Simulation summary

Compound; Space group; System; Method; Remark; Result; experiment
AgCoIn2Bi2; #22; -; r2SCAN; -; lowest optical phonon at the zone centre (negative if imaginary) 26.77 cm⁻¹; -
β-W (100)/trigonal CaSb2O6 (10-12) interface; -; -; r2SCAN+rVV10; this method failed a lab check: work of separation; work of separation 3.43 J/m²; -
Mg4PtAg2; #166; -; r2SCAN; -; "reflectance (450 nm) 68 %; reflectance (550 nm) 72 %; reflectance (633 nm) 72 %; reflectance (650 nm) 72 %"; -
NaLa2TlS4; #10; -; HSE06; -; volume 27.9 Å³/atom; -
AgGe3Te4; Pm; -; r2SCAN+rVV10; metallic, and in good metals electrons carry most of the heat; "bulk over shear modulus 2.59; longitudinal sound speed 3.21 km/s; transverse sound speed 1.62 km/s; mean sound speed 1.82 km/s; Debye temperature 183 K; minimum lattice thermal conductivity 0.41 W/(m K)"; -
Zn4PF5; #115; -; r2SCAN+rVV10; -; magnetic moment 0.00 μB/atom; -
BaNi6As2; #123; -; r2SCAN; -; "mean Bader basin volume (Ba) 25.8 Å³; mean Bader basin volume (Ni) 11.9 Å³; mean Bader basin volume (As) 22.4 Å³"; -
WAlGe; #153; -; PBEsol; -; theoretical band gap 0.00 eV; -
Ti2V2C3N; #166; -; PBEsol; -; "elastic constant C33 550.8 GPa; elastic constant C44 233.7 GPa; Poisson's ratio (Hill average) 0.215; longitudinal speed of sound in a polycrystal 10.26 km/s; transverse speed of sound in a polycrystal 6.179 km/s; elastic Debye temperature 973.1 K"; Ti2V2C3N (alloy, Fm-3m): Poisson's ratio = 0.2 (sound velocity)
YZr3Al8; #156; -; PBEsol; -; theoretical band gap 0.00 eV; -
half-Heusler TiCoSb; #216; -; r2SCAN+D3; -; magnetic moment 0.00 μB/atom; -
YSi3N5; #19; -; r2SCAN; -; distance to the next valence band 0.00 eV; -
Mg2NiO4; #74; at 300 K; r2SCAN+U; -; "frequency below which heat is carried (50%) 97 cm-1; frequency below which heat is carried (90%) 239 cm-1"; -
BAsSe4; #82; -; r2SCAN+rVV10; -; "energy above hull 69 meV/atom; cohesive energy 3.43 eV/atom; density 4.67 g/cm³"; -
La2MgZnTe5; #36; Al_Zn, in the growth that favours it most; r2SCAN+rVV10 with HSE06 band edges; further charges may be stable; "formation energy with Fermi level at valence band top (charge +1) -0.84 eV; formation energy with Fermi level at valence band top (charge 0) 0.49 eV"; -
CaCe2PuN4; #74; -; HSE06; -; theoretical gap of one spin 1.58 eV; -
WN2; Fd-3m; -; r2SCAN with spin–orbit coupling; -; "valence spin splitting 0.00 meV; valence spin splitting coefficient α 0.00 eV Å; conduction spin splitting 0.00 meV; conduction spin splitting coefficient α 0.00 eV Å"; -
amorphous Ge15Sb12Se47Te26; -; -; r2SCAN+rVV10; a learned potential made the glass; "density 4.917 g/cm³; Young's modulus 17.082 GPa; mean coordination 2.473; mean bond length 2.553 Å; formation energy -0.103 eV/atom"; -
Tl3Ca2CeSe6; #12; -; r2SCAN+rVV10; -; "electrons per atom (filled shells, Se 4p) 4.7; band centre from the Fermi level (filled shells, Se 4p) -1.65 eV"; -
Sb(SeO3)F; #11; holes; HSE06 with spin–orbit coupling; -; "highest power factor over relaxation time (300 K) 24 ×10¹⁰ W/(m K² s); highest power factor over relaxation time (600 K) 56 ×10¹⁰ W/(m K² s); highest power factor over relaxation time (900 K) 75 ×10¹⁰ W/(m K² s)"; -
Cs4Fe2O5; C2/c; -; HSE06; -; "sizes of the largest moments within atomic spheres (Fe) 3.66 μB; sizes of the largest moments within atomic spheres (O) 0.24 μB"; -
HfRhIn; #189; -; r2SCAN; -; formation energy -0.67 eV/atom; -
Gd2O2Se; #164; -; r2SCAN; -; "vibrational free energy (50 K) 44 meV/atom; vibrational free energy (100 K) 41 meV/atom; vibrational free energy (200 K) 27 meV/atom; vibrational free energy (298 K) 3 meV/atom; vibrational free energy (600 K) -111 meV/atom; vibrational free energy (1000 K) -321 meV/atom"; -
C13H8Br3CuN2O; Pc; -; r2SCAN+rVV10; -; "nearest neighbours (N–H) 1.01 Å; nearest neighbours (H–C) 1.08 Å; nearest neighbours (N–C) 1.32 Å; nearest neighbours (C–C) 1.37 Å; nearest neighbours (C–O) 1.37 Å; nearest neighbours (C–Br) 1.89 Å"; -
Ni9Sn2Sb; P4/mmm; -; r2SCAN; -; "colour CIELAB (L*) 83; colour CIELAB (a*) 0.00; colour CIELAB (b*) 13; colour CIELAB (C*) 13"; -
CaUMo4O16; P2/c; -; HSE06; -; theoretical band gap with spin-orbit coupling 3.72 eV; -
Fd-3m SrPd2(111) on P4mm PbTiO3(100); -; -; r2SCAN+rVV10; -; "shortest distance across 2.14 Å; interface dipole -0.67 eV"; -
layered double perovskite Cs4CdSb2Cl12; -; -; HSE06; -; theoretical band gap with spin-orbit coupling 3.20 eV; -
BaCaMgSbAs; #36; (100) facet, terminated by BaCaMgSbAs over BaCaMgSbAs, from the bulk band edges; HSE06; -; surface ionization energy 3.92 eV; -
Ac2IrO6; #14; -; r2SCAN; -; magnetic moment 0.00 μB/atom; -
Ba5LaSi6; Pnma; -; r2SCAN; -; "electrons per atom (filled shells, Ba 5p) 6.0; band centre from the Fermi level (filled shells, Ba 5p) -14.14 eV; electrons per atom (filled shells, La 5d) 2.4; band centre from the Fermi level (filled shells, La 5d) -2.54 eV; electrons per atom (filled shells, La 4f) 0.2; band centre from the Fermi level (filled shells, La 4f) -1.75 eV"; -
TaNbVW; #216; -; r2SCAN; -; volume 16.2 Å³/atom; -